We ran r2SCAN+SOC on As2Ca2Sr (P-3m1, no. 164) and found that its intrinsic electron or hole concentration at 900 K is 2.5e+15 per cm³.
When pre-perovskite lead titanium oxide (I4/m, no. 87) is calculated with r2SCAN+rVV10, the bulk modulus is 73 GPa. In the lab, PbTiO3 (P4mm) shows a bulk modulus of 81.56 GPa.
When Sc3Te8Tl3Zr (R-3m, no. 166) is calculated with r2SCAN+rVV10, the energy above the convex hull is 12 meV per atom, the E_coh per atom is 4.11 eV per atom, the ρ_calc is 6.34 g/cc and the formation energy per atom including spin-orbit coupling is -1.030 eV per atom.
We ran GAM on AgCaSb (P-6m2, no. 187) (remark: doubtful: it relaxed to a cell whose proportions differ from the given one's by over 8%) and found that its atomic volume is 27.2 A^3/atom. In experiments on AgCaSb (Pnma), the volume is 24.75 Å³/atom (diffraction).
When Mn2Se2Te (Immm, no. 71) is calculated with r2SCAN, the Mn magnetic moment is 4.01 μ_B, the Te magnetic moment is -0.19 μ_B and the Se magnetic moment is -0.11 μ_B.
We ran r2SCAN+rVV10 on melt-quenched amorphous 57ZnO–22SiO2–21SnO2 (mol%) (remark: a learned potential made the glass) and found that its average O Born effective charge Z* is -1.93 e, its average Si Born effective charge Z* is 3.27 e, its average Sn Born effective charge Z* is 3.86 e and its average Zn Born effective charge Z* is 2.15 e.
When Br4MnSn (C2/m, no. 12) is calculated with r2SCAN+U+rVV10 shifted to the HSE06 gap, the n(0) is 2.17, the electronic dielectric constant is 4.71, the index of refraction at 589 nm is 2.28, the birefringence in the long-wavelength limit is 0.149, the Δn(589 nm) is 0.175 and the Abbe number V_d is 14.
When AlCo2Y2 (C2/c, no. 15) is calculated with r2SCAN, the density of states at the Fermi level is 0.71 per eV per atom.
When C3Cu2S3 (P-1, no. 2) is calculated with r2SCAN, the magnetic moment per atom is 0.00 μB per atom.
We ran r2SCAN shifted to the HSE06 gap on BaYAuS3 (Cmcm) and found that its calculated E_onset − E_g is 0.30 eV, its threshold energy for direct absorption of 10 per micrometer is 3.54 eV, its direct optical absorption coefficient α at λ = 589 nm is 0.00 per μm and its theoretical maximum power conversion efficiency of a 0.5 μm thick solar cell from direct absorption is 6.5 %.
We ran HSE06 on a Zr atom occupying a Ca lattice site (site 2 of 3) in ordered Sr0.5Ca2.5Mg2 (P4/mmm, no. 123) (1 of 20 replaced) (remark: doubtful: it includes the strain energy of another functional's geometry) and found that its energy of substitution is 1.60 eV.
When Ti4MoIr5 (P4/mmm) is calculated with r2SCAN, the mean Bader charge on titanium atoms is 1.53 e, the mean Bader charge on molybdenum atoms is 0.89 e and the mean Bader charge on iridium atoms is -1.40 e.
We ran LDA on AlCu (P42/mmc, no. 131) (in the AgAl lattice) and found that its DOS within ~0.2 eV of E_F is 0.309 states/eV per atom.
When C28H12F4N4O2S2 (P-1, no. 2) (external pressure of 1 GPa) is calculated with r2SCAN+D3(BJ) (remark: without LO-TO splitting), the top zone-centre optical mode is 3218 1/cm.
When HfSn2Zr2 (P4/mbm, no. 127) is calculated with r2SCAN, the intraband plasma frequency is 3.09 eV, the r.m.s. Fermi speed is 3.41 ×10⁵ m/s, the ρλ is 18.1 ×10⁻¹⁶ Ω m², the lowest plasma frequency ω_p is 2.74 eV, the maximum plasma frequency is 3.69 eV and the resistivity scaling figure of merit ρλ for the best axis is 12.5 ×10⁻¹⁶ Ω m².
When InP3Sr3 (Pnma, no. 62) is calculated with r2SCAN+SOC (remark: The undoped crystal's own electrons and holes change the coefficient by 10 μV/K or more up to 10¹⁸ per cm³ at 900 K, and the second set's often at heavier doping and lower temperature too. Those values hang on the gap, and on giving electrons and holes the same relaxation time. r2SCAN usually makes a gap too narrow. HSE06 gives these bands a gap of 1.42 eV), the undoped electrical conductivity over relaxation time at 600 K is 0.00015 ×10¹⁸ per Ω m s and the undoped electrical conductivity over relaxation time at 900 K is 0.0098 ×10¹⁸ per Ω m s.
When Mn2S6Zr (P-3m1, no. 164) is calculated with r2SCAN+rVV10, the atomic volume is 19.7 A^3/atom.
We ran PBEsol on In2Sb4SnZn (Pmm2, no. 25) and found that its atomic volume is 32.9 A^3/atom.
When AuCa2Pd (P21/m, no. 11) is calculated with r2SCAN, the atomic volume is 24.2 A^3/atom.
We ran r2SCAN on a self-trapped hole in MgSO4 (Cmcm) and found that its polaron stabilization energy is 0.91 eV, its E_t − E_v is 2.49 eV, its lattice distortion energy is 1.58 eV and its migration barrier is 0.09 eV.
When Ti3VSb2(PO4)6 (R3) is calculated with r2SCAN+U, the elastic stiffness constant C15 is 0.9 GPa.
When the 119Sn Mössbauer spectrum of CsKZnSn (P21/m) is calculated with r2SCAN, the Sn isomer shift relative to CaSnO3 or SnO2 is 1.97 mm/s, the tin quadrupole splitting Δ is 0.19 mm/s, the principal EFG component V_zz at the Sn site is -2.24 ×10²¹ V/m² and the (V_xx − V_yy)/V_zz at the Sn site is 0.35.
We ran Boltzmann equation in PET-MAD, on a structure that the potential relaxed and DFT didn't on zinc(II) oxide (ZnO) (P42/mnm, no. 136) (temperature: 300) and found that its orientationally averaged κ_ph at room temperature from the BTE with MLIP force constants is 27.97 W/mK, its MLIP-BTE lattice thermal conductivity κ_L in the best-conducting direction at room temperature is 32.47 W/mK, its LTC in the most thermally resistive direction at room temperature from the phonon Boltzmann equation with MLIP force constants is 25.71 W/mK, its lattice thermal conductivity anisotropy ratio κ_max/κ_min at room temperature (BTE, machine-learned potential) is 1.26, its orientation-averaged phonon thermal conductivity at room temperature excluding phonon-isotope scattering (BTE with MLIP force constants) is 30.02 W/mK and its mean relative phonon linewidth at room temperature (BTE, machine-learning potential) is 1.44 %. Experimentally, ZnO (wurtzite, P63mc) has a thermal conductivity of 60 W/(m K) (300 K).
When N4YZr3 (Pm-3m, no. 221) is calculated with r2SCAN, the mean Bader charge on yttrium atoms is 1.85 e, the mean Bader charge on zirconium atoms is 2.01 e and the mean Bader charge on nitrogen atoms is -1.97 e.
We ran vdW-DF2 on CsS3 (P-1) and found that its effective mass of electrons is 2.60 m_0.
When Nb5In (P4/mmm) is calculated with r2SCAN, the Nb 4d PDOS per atom integrated over occupied states is 4.2, the centre of gravity of the occupied Nb 4d states with respect to the Fermi energy is -1.75 eV, the In 5s PDOS per atom integrated over occupied states is 1.0, the centre of gravity of the occupied In 5s states with respect to the Fermi energy is -6.30 eV, the In 5p PDOS per atom integrated over occupied states is 2.2 and the centre of gravity of the occupied In 5p states with respect to the Fermi energy is -2.70 eV.
When Co3Mg2Sn (P63/mmc, no. 194) is calculated with r2SCAN, the magnitude of m_s(Co) with SOC is 1.70 μ_B and the total spin magnetization with SOC is 4.53 μB per formula unit.
When AlC2N3Ti4 (R3m, no. 160) is calculated with PET-OMat-S (machine-learned potential), the lowest optical phonon frequency at Γ (imaginary shown as negative) is 133.8 1/cm.
We ran r2SCAN on Cu2PS3 (Imm2, no. 44) and found that its Fermi-level DOS projected onto Cu 3d orbitals (per eV per Cu atom) is 0.21, its Fermi-level DOS projected onto P 3p orbitals (per eV per P atom) is 0.11 and its Fermi-level DOS projected onto S 3p orbitals (per eV per S atom) is 0.15.
When C10H6Br4Cl2CoN2 (P-4b2, no. 117) is calculated with r2SCAN+rVV10, the magnetic moment per atom is 0.00 μB per atom.
We ran G0W0 from r2SCAN on ordered Ba0.75Ca0.25ZrO3 (I4mm, no. 107) and found that its calculated fundamental band gap from G₀W₀ is 5.26 eV.
When strontium stannate (SrSnO3) (R-3c, no. 167) is calculated with r2SCAN (remark: has imaginary modes; without LO-TO splitting), the top zone-centre optical mode is 767 1/cm.